## Au2CuSnTe4 (I-42m)
HSE06 hybrid DFT results
bulk modulus: 53 GPa

## YVN2 (R-3m, rhombohedral), in the unit cell of YTaN2
BLYP results
density of states within about 0.2 eV of the Fermi level: 0.668 states/eV per atom
mean Fermi velocity: 2.270 10⁵ m/s

## BeH2Br2 (C2/c)
r²SCAN+rVV10 results
volume: 18.4 Å³ per atom

## MgAl2Se4 (I-42m, tetragonal)
r2SCAN meta-GGA results
powder d: 4.89 pm/V
largest d with pump and harmonic polarised alike: 6.68 pm/V
Miller ratio: 0.076 pm/V

## SrMgCu2Ga2 (P-3m1, trigonal), in the unit cell of SrMgAu2Ga2
DFT (PBEsol) results
resistivity at 300 K: 17.2 μΩ cm

## Tb3Se4 (I-43d, cubic)
r2SCAN meta-GGA results
remark: 4f moments left out
net magnetic moment: 0.00 μB per atom

## Mn8PoO16 (P-1)
r²SCAN+U results
site moments (Po): -0.05 μB

## HfSnSe4 (C2/m), at 300 K
r²SCAN+rVV10 results
lattice thermal conductivity (a): 1.0 W/(m K)
lattice thermal conductivity (b): 4.9 W/(m K)
lattice thermal conductivity (c): 2.8 W/(m K)

## Ce4N2Te3 (Pnma)
r²SCAN+rVV10 results
site moments (N): -0.04 μB

## YPdPtSi2 (P4/nmm, tetragonal)
r2SCAN meta-GGA results
mean Bader basin volume (Y): 15.0 Å³
mean Bader basin volume (Pd): 19.5 Å³
mean Bader basin volume (Pt): 25.8 Å³
mean Bader basin volume (Si): 12.7 Å³

## cubic ScS(100)/perovskite YScO3(100)
r²SCAN+rVV10 results
shortest distance across: 1.97 Å
interface dipole: 0.223 eV

## Pt2CoGe (Fmmm)
r2SCAN meta-GGA results
plasma frequency: 1.54 eV
rms Fermi velocity: 2.50 ×10⁵ m/s
resistivity times mean free path: 57.8 ×10⁻¹⁶ Ω m²
lowest plasma frequency: 1.14 eV
highest plasma frequency: 1.74 eV
resistivity times mean free path along best axis: 46.2 ×10⁻¹⁶ Ω m²

## ZnGa4As4S (R3m, rhombohedral), for T = 300 K
r2SCAN meta-GGA results
lattice thermal conductivity: 20 W/(m K)
isotopically pure lattice thermal conductivity: 21 W/(m K)
lattice thermal conductivity in 100 nm grains: 8.4 W/(m K)
lattice thermal diffusivity: 12 mm²/s
isochoric heat capacity: 1.73 MJ/(m³ K)
heat capacity weighted anharmonic linewidth percent of frequency: 1.0

## Ba2Au4Sn3Bi (P-4m2, tetragonal)
r2SCAN meta-GGA results
reflectance (450 nm): 50 %
reflectance (550 nm): 52 %
reflectance (633 nm): 53 %
reflectance (650 nm): 54 %

## RbGdO2 (R-3m, rhombohedral), for T = 300 K
r2SCAN meta-GGA results
median speed (heat carriers along the best direction): 1.9 km/s
median lifetime (heat carriers along the best direction): 7.8 ps

## Ti2MoCr (Pmma, orthorhombic)
r2SCAN meta-GGA results
density: 6.54 g/cm³
energy above competing phases: 42 meV/atom
cohesive energy: 4.65 eV/atom
states at Fermi level: 0.82 per eV per atom

## LaPd2Al10 (Fmmm)
r2SCAN meta-GGA results
width of hyperbolic range: 0.00 eV
mean interband ε2 from 800 to 2500 nm: 67

## MgZnSn2Sb4 (P222_1, orthorhombic), m/n superlattice, m = 2, n = 2
SevenNet-0 (machine-learned potential) results
shear modulus (Hill average): 9.08 GPa
Young's modulus (Hill average): 25.36 GPa
Poisson's ratio (Hill average): 0.397
longitudinal speed of sound in a polycrystal: 3.277 km/s
transverse speed of sound in a polycrystal: 1.357 km/s
elastic Debye temperature: 140.7 K

## ZrSiC2 (P6_3mc, hexagonal)
DFT (PBEsol) results
density: 4.508 g/cm³
mean distance to the nearest neighbour: 1.951 Å
lattice constant a: 3.354 Å
mean distance from the Zr site to its 4 nearest neighbours: 2.135 Å

## ZnSb2 (P41212), temperature: 600, bands: hse06, carriers: holes, doping: 19
r²SCAN's bands fitted to HSE06's (with spin-orbit coupling) results
band gap of the bands used, in HSE06 with spin-orbit coupling: 1.26 eV

## Zr11Sb18 (I-42d, tetragonal)
r2SCAN meta-GGA results
permittivity at 633 nm (ε1): 9.0
permittivity at 633 nm (ε2): 18

## CoIr (I4_1/amd, tetragonal), (213)-oriented surface
r2SCAN meta-GGA results
work function: 4.88 eV

## SnGa4S7 (Pc, monoclinic), -1% equibiaxial strain in (001)
r2SCAN meta-GGA results
hole mass (harmonic mean over directions): 1.327 m_e
energy relative to the unstrained cell: 1.645 meV/atom
mean in-plane stress, positive in tension: -0.960 GPa

## SrSnO3 (Imma), holes
r²SCAN+SOC results
Seebeck coefficient at 600 K (doping 1e+18 per cm³): 780 μV/K
Seebeck coefficient at 600 K (doping 1e+19 per cm³): 582 μV/K
Seebeck coefficient at 600 K (doping 1e+20 per cm³): 384 μV/K
Seebeck coefficient at 600 K (doping 1e+21 per cm³): 190 μV/K

## SrScSn (Pnma)
r2SCAN meta-GGA results
states at Fermi level with spin-orbit coupling: 0.53 per eV per atom

## Ti3Ge (I-4)
r2SCAN meta-GGA results
rms displacement at 298 K (Ti, c): 0.077 Å
rms displacement at 298 K (Ti, perpendicular to c): 0.076 Å
rms displacement at 298 K (Ge, c): 0.068 Å
rms displacement at 298 K (Ge, perpendicular to c): 0.076 Å

## Ca2AlSi (Amm2, orthorhombic)
r2SCAN meta-GGA results
mean Bader charge (Ca): 1.35 e
mean Bader charge (Al): -0.26 e
mean Bader charge (Si): -2.44 e

## orthorhombic SiS2
r²SCAN+D3 results
lattice constant a: 5.499 Å
lattice constant b: 9.601 Å
lattice constant c: 5.517 Å
experimental value: a = 5.564 Å (structure determination, on the paper's own axes)

## PrLuSe3 (Cmcm, orthorhombic)
r²SCAN+rVV10 results
remark: 4f levels left out
gap slope with pressure: -40.6 meV/GPa
calculated gap slope with log volume: 2.93 eV
calculated least direct gap slope with log volume: 2.01 eV
hydrostatic bulk modulus: 72.0 GPa

## amorphous La0.8Ga0.2O1.5 on 4H-SiC
r²SCAN with hybrid band edges results
remark: a learned potential made the glass
hole barrier: 1.875 eV

## monoclinic ZrO2 (P21/c), Mg on Zr's site next to Ti on Zr's site
r2SCAN meta-GGA results
lowest energy found relative to the nearest pair (charge -2, 4.56 Å apart): 0.17 eV

## Y8Sn3Te4S (R-3m)
r²SCAN+rVV10 results
interband ε2 (3 eV): 7.7
interband ε2 (5 eV): 8.0